First-principles data

r2SCAN meta-GGA predicts that tetragonal Sr₂IrZn₃Sn₄ [P4̄m2] has a mean Bader charge (Sr) of 1.40 e, a mean Bader charge (Ir) of -1.28 e, a mean Bader charge (Zn) of -0.15 e and a mean Bader charge (Sn) of -0.27 e.
r2SCAN meta-GGA gives tetragonal SrPd₂GaSn [P4/nmm] an interband ε2 (3 eV) of 5.4 and an interband ε2 (5 eV) of 5.8.
r2SCAN0 gives zinc blende indium antimonide a volume of 34.4 Å³/atom. Experimentally, it has a volume of 33.85 Å³/atom (diffraction).
r2SCAN meta-GGA gives Co8In [I4/mmm] a permittivity at 633 nm (ε1) of -13 and a permittivity at 633 nm (ε2) of 25.